First-principles data

GaAlN$_2$ (gallium aluminum nitride) (Pmc2$_1$); r2SCAN meta-GGA; slope of E$_g$(T) at T = 300 K: -0.44 meV/K; energy gap shift due to zero-point motion: -342 meV; band gap renormalization at 300 K: -406 meV; ΔE$_g$ (0 K → 300 K): -64 meV; ⟨ε$_∞$⟩: 4.80; vs measured: Al0.5Ga0.5N (alloy, P63mc): electronic permittivity 4.4 (film, in the basal plane, infrared ellipsometry)
tetragonal yttrium oxide fluoride; r2SCAN meta-GGA; slope of E$_g$(T) at T = 300 K: -1.27 meV/K; energy gap shift due to zero-point motion: -632 meV; band gap renormalization at 300 K: -844 meV; ΔE$_g$ (0 K → 300 K): -212 meV; ⟨ε$_∞$⟩: 3.20
Cs2PdI2Cl4 (I4/mmm); r2SCAN meta-GGA; slope of E$_g$(T) at T = 300 K: -0.31 meV/K; energy gap shift due to zero-point motion: -78 meV; band gap renormalization at 300 K: -139 meV; ΔE$_g$ (0 K → 300 K): -61 meV; ⟨ε$_∞$⟩: 7.60
yttrium monoaluminate perovskite; r2SCAN meta-GGA; slope of E$_g$(T) at T = 300 K: -0.76 meV/K; energy gap shift due to zero-point motion: -620 meV; band gap renormalization at 300 K: -733 meV; ΔE$_g$ (0 K → 300 K): -113 meV; ⟨ε$_∞$⟩: 3.80; vs measured: electronic permittivity 3.677 (orthorhombic distorted perovskite (Pbnm), single crystal, along a, 300 K, spectroscopic ellipsometry)